DFT results

Q: What does HSE06 + spin-orbit coupling give for holes in the valence band of InAl₃As₄ (P-43m)?
A: The Seebeck coefficient at 300 K and a carrier concentration of 1e+18 cm⁻³ is 501 uV/K, the Seebeck coefficient at 300 K and a carrier concentration of 1e+19 cm⁻³ is 306 uV/K, the Seebeck coefficient at 300 K and a carrier concentration of 1e+20 cm⁻³ is 136 uV/K and the Seebeck coefficient at 300 K and a carrier concentration of 1e+21 cm⁻³ is 48 uV/K.

Task: estimate the DFT-r2SCAN result for TlCuMnSe₂ (I-4m2).
Answer: energy above the hull (EAH) 0.0 meV atom⁻¹, cohesive energy 3.45 eV/atom, calculated density 6.98 g cm⁻³ and formation energy per atom including spin-orbit coupling -0.569 eV/atom

Task: estimate the r2SCAN+rVV10 and r2SCAN result for CuAu-ordered CuInTe2 (P-4m2).
Answer: C11 86.7 GPa, C12 26.4 GPa, C13 43.8 GPa, C33 71.5 GPa, C44 29.1 GPa and C66 13.0 GPa

Q: What does SevenNet-0 (machine-learned potential) give for BaSrNi₂Sn₂ (Cm) (1 + 1 superlattice)?
A: The Debye temperature derived from elastic moduli is 178.9 K.

Task: estimate the PBEsol + spin-orbit coupling result for Pt₇Cu (Fm-3m).
Answer: ħω_p 6.2 eV, Fermi-surface rms of the electron group velocity 0.42 ×10⁶ m/s, spin-summed Fermi-level DOS 1.23 per eV per atom, λ 0.39, transport electron-phonon coupling constant 0.39 and phonon energy at which the cumulative transport electron-phonon coupling reaches half its total 13 meV

Task: estimate the PET-OMat-S (machine-learned potential) result for CsAcS₂ (R-3m).
Answer: average volume per atom 35.5 Å³/atom

Task: estimate the DFT-r2SCAN result for NaLiV2O6 (C2/c).
Answer: average volume per atom 12.5 Å³/atom
In the lab, it shows a volume of 13.27 Å³/atom (diffraction).

Q: What does r2SCAN+D3(BJ)-ATM give for Pu₂TaRh₉(0001) surface (P-3m1) (13.6 Å film)?
A: The density of states within about 0.2 eV of the Fermi energy is 1.813 states/eV per atom.

Task: estimate the DFT-r2SCAN result for ZnAlSbTe (R3m).
Answer: electronic part of the relative permittivity at the r²SCAN level 9.02

Q: What does DFT-PBEsol give for CrRhPtPd (P4mm)?
A: The density of states within about 0.4 eV of the Fermi energy is 0.989 states/eV per atom and the largest atomic spin magnetic moment is 1.469 μ_B.

Q: What does r2SCAN+U give for Tl₂HgPu₃O₁₂ (P-1)?
A: The zz component of the Tl electric-field-gradient tensor in its principal axis system is 12.5 ×10²¹ V/m² and the electric field gradient asymmetry η at the thallium nucleus is 0.73.

Q: What does TPSS give for TiPtSi (P-62m)?
A: The energy relative to the F-43m phase is -114.9 meV atom⁻¹.

Task: estimate the DFT-r2SCAN result for Ca₂Co₃Au (R-3m) (-1% biaxial strain in the (10-10) plane) (remark: without LO-TO splitting).
Answer: highest optical phonon frequency at Γ 240 cm^-1

Q: What does r2SCAN+rVV10 give for CsAgPSe₃ (P2₁/c)?
A: The hole effective mass along the b axis is 0.75 mₑ, the hole mass 6° off the bc-plane normal is 1.5 mₑ and the hole band mass in a direction inclined at 6° to [001] is 2.6 mₑ.

Q: What does DFT-r2SCAN give for the 193Ir Mössbauer spectrum of LaNiIr (Imma)?
A: The δ_IS (Ir, rel. to Ir metal) is 1.31 mm/s.

Task: estimate the DFT (LDA) result for Nb₂PdTe₄ (C2/m).
Answer: density of states within about 0.2 eV of the Fermi energy 0.584 states/eV per atom